DFT-r2SCAN run on Ba2TlSbO6 (#225), -1.5% biaxial strain in the (001) plane finished: atomic volume = 15 Å³ per atom
DFT-r2SCAN run on NaEuP4O12 (#14) finished: convex hull distance ΔE_hull = 0.0 meV per atom, cohesive energy = 5.38 eV/atom, theoretical density = 3.51 g cm⁻³
r2SCAN+U run on FeP3O9 (#2) finished: hole effective mass m_h* at 12° from the (001) normal = 6.3 m_0, hole effective mass along a direction 4° from [110] = 8.5 m_0, hole effective mass along a direction 11° from [1−10] = 34 m_0
r2SCAN+U run on MgxMn1−xV2O4 (x = 0.5) (#88), substitutionally disordered alloy finished: formation energy from the elements = -2.6 eV/atom
DFT-r2SCAN run on Hf3Cu2Au (#99) finished: total spin magnetic moment with spin-orbit coupling = 0.36 μB per formula unit
DFT-HSE06 run on ZnSnF6 (R-3), -3% biaxial strain in the (0001) plane finished: computed E_g = 6.4 eV
GW (G0W0@r2SCAN) run on baddeleyite-type NbON (#14) finished: computed E_g = 2.5 eV [experimental value: NbON (P21/c): optical gap = 2.1 eV (at an unstated temperature, on a film)]
DFT-r2SCAN run on Ta3InB2 (#194) finished: free-carrier plasma energy without interband screening = 3.11 eV, minimum principal-axis bare plasma energy ħω_p,min = 2.94 eV, lowest plasmon energy = 20.03 eV, solar energy absorption of an opaque layer = 48 %, luminous transmittance T_lum for a 10 nm thin film = 25 %, width of the hyperbolic region = 0.00 eV
DFT-HSE06 run on C8H4CuN4NiS4 (P42/mmc) finished: computed E_g = 1.5 eV
r2SCAN+rVV10 run on CsBiSiS4 (#14) finished: unsigned quadrupole coupling constant (QCC) of Bi = 90.4 MHz, highest ν_NQR(Bi) = 15.1 MHz, Si-site V_zz = 1.43 ×10²¹ V/m², η of the EFG at Si = 0.56
DFT-r2SCAN run on Ba9Sr4Ca2 (#164) finished: closest Sr–Sr contact distance = 4.16 angstrom, closest Ba–Ba contact distance = 4.18 angstrom, Ba–Ca nearest-neighbor distance = 4.20 angstrom
DFT-r2SCAN run on PaVO4 (Cmmm) finished: μ_0M_s = 0.30 T
r2SCAN with HSE06 band edges run on BiZn2VO6 (#2), O vacancy defect (Va_O), site 2i at 0.44 0.62 0.19, in the growth that favours it most finished: defect formation energy at the valence band maximum (q = +2) = -3.68 eV, defect formation energy at the valence band maximum (q = +1) = -0.98 eV
DFT-r2SCAN run on Mo3BN5 (#147) finished: computed E_g = 0.0 eV
DFT-r2SCAN run on MnPt9Al2 (P4/mmm) finished: DOS at E_F = 0.77 per eV per atom
DFT-HSE06 run on CaSc2O4 (Pnma) finished: high-frequency dielectric constant ε_∞ = 3.89, refractive index = 1.97, birefringence = 0.064, below-gap reflectance = 0.107, electronic polarisability = 9.63 Å³ per formula unit
DFT-r2SCAN run on NbNi3Pd2 (#65) finished: ε″ (interband, 0.5 eV) = 65, ε″ (interband, 0.75 eV) = 42, ε″ (interband, 1 eV) = 45, ε″ (interband, 1.25 eV) = 58, ε″ (interband, 1.5 eV) = 54, ε″ (interband, 2 eV) = 35
DFT-r2SCAN run on Cr2CoIr5 (Amm2) finished: intraband plasma frequency = 5.06 eV, RMS Fermi velocity = 4.18 ×10⁵ m/s, electrical resistivity times electron MFP = 8.89 ×10⁻¹⁶ Ω m², smallest principal plasma frequency = 4.85 eV, largest principal value of ω_p = 5.24 eV, ρλ along the most favorable axis = 7.57 ×10⁻¹⁶ Ω m²
DFT-r2SCAN run on Sc2C (#227) finished: CIELAB lightness = 74, colour parameter a* = -2, b* (CIELAB color) = 28, CIELAB chroma C* = 28
DFT-r2SCAN run on CsCl-type TaW finished: mean atoms-in-molecules (AIM) basin volume for Ta = 14.7 Å3, mean atoms-in-molecules (AIM) basin volume for W = 18.9 Å3
WC run on HfZrPdS6 (#1), +2% biaxial strain in the (010) plane, other dimensions held (remark: doubtful) finished: CBM effective mass = 0.59 m_0
DFT-r2SCAN run on Sc8As3PS4 (#166) finished: Sc–P nearest-neighbor distance = 2.62 angstrom, Sc–S nearest-neighbor distance = 2.66 angstrom, Sc–As nearest-neighbor distance = 2.67 angstrom
r2SCAN+rVV10 run on C6H17AsN2O5 (P-1) finished: 2p-projected electron count per C site in the occupied bands = 3.0, occupied C 2p band center relative to the valence band maximum = -5.12 eV, 1s-projected electron count per H site in the occupied bands = 0.6, occupied H 1s band center relative to the valence band maximum = -5.73 eV, 4s-projected electron count per As site in the occupied bands = 0.5, occupied As 4s band center relative to the valence band maximum = -9.23 eV
DFT-r2SCAN run on Y2RhSb (P21/m) finished: formation energy from the elements = -1.1 eV/atom